DFT results

NaPbErCl6 (P-31c) was studied in DFT-HSE06 (remark: 4f levels left out), where its computed min. direct gap equals 5.17 eV.

Within DFT-HSE06, Pd3Li2O4 (Immm) is found to have a computed min. direct gap of 2.04 eV and a computed band gap with SOC of 1.86 eV.

Within DFT-r2SCAN, NaGaSe2O6 (Pnma) is found to have a computed min. direct gap of 4.08 eV.

Within DFT-HSE06, In2CdPo4 (I-4) is found to have a computed min. direct gap of 0.55 eV and a computed band gap with SOC of 0.00 eV.

Within DFT-HSE06, KIn2PaCl8 (P2/m) is found to have a computed min. direct gap of 1.80 eV, a computed band gap with SOC of 1.62 eV and a computed E_g^dir (with SOC) of 1.63 eV.

Within DFT-HSE06, KNaWO2F4 (P4/nmm) is found to have a computed min. direct gap of 4.07 eV, a computed band gap with SOC of 4.06 eV and a computed E_g^dir (with SOC) of 4.06 eV.

CrTlK2I6 (R-3) was studied in r2SCAN+U+rVV10, where its computed min. direct gap equals 1.22 eV and its computed band gap with SOC equals 1.09 eV.

As measured, InLuO3 (P63cm) has a density of 8.3 g/cm³. Within r2SCANh, InLuO3 (P6_3cm) is found to have a computed min. direct gap of 3.31 eV, a computed band gap with SOC of 3.13 eV, a mass per unit volume of 8.34 g/cm^3 and a signed distance to the hull of all other phases (positive above) of 30 meV per atom.

Within DFT-HSE06, TbNd2Rb3S6 (C2/m) (remark: 4f levels left out) is found to have a computed min. direct gap of 3.46 eV.

Within DFT-HSE06, C7H11Cl4N2Sb (C2/c) is found to have a computed min. direct gap of 4.13 eV, a computed band gap with SOC of 4.05 eV and a computed E_g^dir (with SOC) of 4.05 eV.

C26H18Br4CuN4O2 (P-1) was studied in DFT-HSE06, where its computed min. direct gap equals 1.81 eV.

Within DFT-HSE06, ZnCaBaSe3 (Cmcm) is found to have a computed min. direct gap of 2.89 eV, a computed band gap with SOC of 2.55 eV and a computed E_g^dir (with SOC) of 2.84 eV.

Within HSE06+D3, Pb2Li2Te3 (R-3m) is found to have a computed min. direct gap of 1.61 eV, a mass per unit volume of 6.91 g/cm^3 and a signed distance to the hull of all other phases (positive above) of 28 meV per atom.

Within DFT-HSE06, Zn3BeO4 (I-42m) is found to have a computed min. direct gap of 3.38 eV.

Within DFT-HSE06, RbCaRhCl6 (P312) is found to have a computed min. direct gap of 3.69 eV and a computed band gap with SOC of 3.61 eV.

In experiments on MgCr2O4 (Fd-3m), the band gap is 2.98 eV (nanostructure). MgCr2O4 (Cmcm) was studied in DFT-PBEsol, where its computed min. direct gap equals 1.42 eV.